composition & method & direction of the moments \\
\hline
Ce2RhIn8 (P4/mmm, by neutron diffraction, on a single crystal) & experiment & tilted by 38° from c towards the basal plane \\
DyGa2 (P6/mmm, by magnetisation and magnetoresistance measurements, on a single crystal) & experiment & in the basal plane \\